First-principles data

Task: estimate the HSE06 result for BiNbO4 (Cmc21, #36).
Answer: computed Eg^dir 3.90 eV
In experiments on BiNbO4 (P-1), the optical gap is 3.36 eV (at an unstated temperature, by diffuse reflectance, on a polycrystal).

Q: What does HSE06 give for GeMoO4 (I41/a, #88)?
A: The computed bandgap is 2.58 eV.

Task: estimate the HSE06@PBE result for rock-salt MgSe (Fm-3m) (+3% uniaxial strain along [110]).
Answer: computed bandgap 2.40 eV
Experimentally, unstrained MgSe (zincblende, F-43m) has a band gap of 4.0 eV.

Task: estimate the r²SCAN result for anti-NiAs-type NbN.
Answer: resistivity ρ at 300 K 18.1 uOhm cm
Experiment gives NbN (fcc, Fm-3m) a resistivity of 78 μΩ cm.